{"compound": "Mg2HgZn5Te8", "space_group": "P3m1", "method": "PBEsol+D3(BJ)", "volume [Å³ per atom]": 29.7}
{"compound": "Cu₃VTe₂Se₂", "space_group": "Cmm2, orthorhombic", "method": "DFT-r2SCAN", "highest polar longitudinal frequency [cm-1]": 342}
{"compound": "HfCoGe", "space_group": "Pnma, orthorhombic", "method": "PBEsol+DMFT", "largest lasting moment of a d shell in the paramagnet [μB]": 0.214, "largest instantaneous moment of a d shell [μB]": 1.421, "mass enhancement of the quasiparticles": 1.290}
{"compound": "Rb₃K₂AgBr₆", "space_group": "C2/m, monoclinic", "method": "r2SCAN+rVV10", "field gradient Vzz (K) [×10²¹ V/m²]": 0.89, "field gradient's asymmetry (K)": 0.06, "quadrupole coupling size (K) [MHz]": 1.30, "highest NQR line (K) [MHz]": 0.649, "field gradient Vzz (Ag) [×10²¹ V/m²]": 0.38, "field gradient's asymmetry (Ag)": 0.82}
{"compound": "hR24-tungsten triboride", "method": "DFT-r2SCAN", "shear modulus [GPa]": 254, "Young's modulus [GPa]": 595}
{"compound": "FePtTe₄", "space_group": "P2/m, monoclinic", "method": "r2SCAN+rVV10", "largest spin moment within a sphere [μB]": 2.25}
{"compound": "LaInBi₂", "space_group": "P4/mmm, tetragonal", "method": "r2SCAN+rVV10", "plasma frequency [eV]": 4.51, "rms Fermi velocity [×10⁵ m/s]": 6.84, "resistivity times mean free path [×10⁻¹⁶ Ω m²]": 18.2, "lowest plasma frequency [eV]": 3.95, "highest plasma frequency [eV]": 5.45, "resistivity times mean free path along best axis [×10⁻¹⁶ Ω m²]": 12.2}
{"compound": "K₃SmEr₂O₆", "space_group": "C2/m, monoclinic", "method": "DFT-HSE06", "remark": "4f levels left out", "calculated band gap [eV]": 5.48}
{"compound": "alpha-scandium", "method": "r2SCAN+rVV10", "bulk modulus [GPa]": 58, "measured": "bulk modulus 56.7 GPa (298 K)"}
{"compound": "TlAgHfSeS₂", "space_group": "P2₁/m, monoclinic", "method": "DFT-r2SCAN", "field gradient Vzz (Tl) [×10²¹ V/m²]": -6.65, "field gradient's asymmetry (Tl)": 0.61, "field gradient Vzz (Ag) [×10²¹ V/m²]": -1.82, "field gradient's asymmetry (Ag)": 0.86, "field gradient Vzz (Hf) [×10²¹ V/m²]": 8.95, "field gradient's asymmetry (Hf)": 0.72}
{"compound": "SrCrGe", "space_group": "P4/nmm, tetragonal", "method": "DFT-PBEsol", "remark": "not the ground state; without LO-TO splitting", "top optical phonon [cm⁻¹]": 258}
{"compound": "iodyl disulfate", "space_group": "P2₁/c, monoclinic", "system": "O-site N, site multiplicity 4, Wyckoff letter e, coordinates 0.25 0.22 0.81", "method": "r2SCAN+rVV10 with HSE06 band edges", "unpaired electrons (charge +1)": 0.00, "unpaired electrons (charge 0)": 1, "unpaired electrons (charge -1)": 0.00}
{"compound": "BaSn₅", "space_group": "P6/mmm, hexagonal", "method": "HSEsol", "Debye temperature [K]": 185, "measured": "Debye temperature 182.5 K (hexagonal, AlB2-derived variant, single crystal, calorimetric, relaxation heat capacity)"}
{"compound": "Nb₃Mo₃B₄", "space_group": "Amm2, orthorhombic", "method": "DFT-r2SCAN", "elastic constant (C44) [GPa]": 221, "elastic constant (C55) [GPa]": 211, "elastic constant (C66) [GPa]": 204}
{"compound": "Na2AgTlBr6", "space_group": "R3", "method": "r2SCAN+SOC", "volume [Å³ per atom]": 29.6}
{"compound": "MnGeF₆", "space_group": "R-3, rhombohedral", "method": "DFT-HSE06", "calculated least direct gap [eV]": 5.21}
{"compound": "KTlB2Br8", "space_group": "R-3", "method": "DFT-HSE06", "calculated band gap [eV]": 5.58}
{"compound": "BaCu₄S₄", "space_group": "I4/m, tetragonal", "method": "DFT-r2SCAN", "shear modulus [GPa]": 26.9, "Young's modulus [GPa]": 72.2, "Poisson ratio": 0.34, "density [g/cm³]": 5.09, "hydrostatic bulk modulus [GPa]": 77.3, "universal anisotropy index": 0.88}
{"compound": "CsPb", "space_group": "I41/acd", "method": "DFT-r2SCAN", "energy of formation [eV per atom]": -0.41}
{"compound": "VIrCuGa", "space_group": "F-43m", "method": "DFT-r2SCAN", "remark": "without LO-TO splitting", "top optical phonon [cm⁻¹]": 215}
{"compound": "CaBi2Ta2O9", "space_group": "C2/m", "method": "DFT-r2SCAN", "elastic constant (C11) [GPa]": 246, "elastic constant (C12) [GPa]": 89.9, "elastic constant (C13) [GPa]": 34.4, "elastic constant (C22) [GPa]": 235, "elastic constant (C23) [GPa]": 27.8, "elastic constant (C33) [GPa]": 133}
{"compound": "trirutile magnesium tantalate", "system": "compare: structure", "method": "PBEsol against the same structure relaxed again", "energy in PBEsol above the lower structure in its try's report [meV per atom]": 5}
{"compound": "Tl₃At₂Br", "space_group": "Immm, orthorhombic", "method": "r2SCAN + SOC", "valence spin splitting [meV]": 0.00, "valence spin splitting coefficient α [eV Å]": 0.00, "conduction spin splitting [meV]": 0.00, "conduction spin splitting coefficient α [eV Å]": 0.00}
{"compound": "Sc₃Hf₃TaN₈", "space_group": "R-3m, rhombohedral", "method": "DFT-r2SCAN", "unscreened plasma energy of free electrons [eV]": 4.77, "lowest plasmon [eV]": 1.79, "width of clear window above plasmon [eV]": 0.99, "sunlight absorbed by an opaque piece [%]": 54, "daylight through a 10 nm film [%]": 90, "width of hyperbolic range [eV]": 0.00}
{"compound": "PtNi₇", "space_group": "Cmmm, orthorhombic", "method": "DFT-PBEsol", "lattice constant a [Å]": 5.008, "lattice constant b [Å]": 9.996, "lattice constant c [Å]": 3.527, "density [g/cm³]": 11.40, "mean distance to the nearest neighbour [Å]": 2.450, "shortest distance from Ni to its first shell of neighbours [Å]": 2.430}
{"compound": "Ir2InGa2", "space_group": "I4/mmm", "method": "DFT-r2SCAN", "plasma frequency [eV]": 4.16, "rms Fermi velocity [×10⁵ m/s]": 7.35, "resistivity times mean free path [×10⁻¹⁶ Ω m²]": 21.5, "lowest plasma frequency [eV]": 2.04, "highest plasma frequency [eV]": 4.89, "resistivity times mean free path along best axis [×10⁻¹⁶ Ω m²]": 15.8}
{"compound": "Ag2ZnSiTe4", "space_group": "I-42m", "method": "DFT-r2SCAN", "shear modulus [GPa]": 16, "Young's modulus [GPa]": 44}
{"compound": "Sr₈V₆O₁₉", "space_group": "C2, monoclinic", "method": "r2SCAN+U", "elastic constant (C11) [GPa]": 270, "elastic constant (C12) [GPa]": 79.9, "elastic constant (C13) [GPa]": 80.7, "elastic constant (C22) [GPa]": 249, "elastic constant (C23) [GPa]": 79.8, "elastic constant (C33) [GPa]": 270}
{"compound": "Sc6WO12", "space_group": "R-3", "method": "DFT-r2SCAN", "volume [Å³ per atom]": 11.3, "measured": "volume 11.66 Å³/atom (diffraction)"}
{"compound": "MgNi2P2", "space_group": "I4/mmm", "method": "DFT-r2SCAN", "reflectance (450 nm) [%]": 42, "reflectance (550 nm) [%]": 38, "reflectance (633 nm) [%]": 40, "reflectance (650 nm) [%]": 41}
{"compound": "Ba5Sc2Hf2O11F2", "space_group": "I4/mmm", "method": "DFT-r2SCAN", "shear modulus [GPa]": 64, "Young's modulus [GPa]": 164}
{"compound": "Ba₂LaAu", "space_group": "P4mm, tetragonal", "method": "DFT-r2SCAN", "volume [Å³ per atom]": 43.1}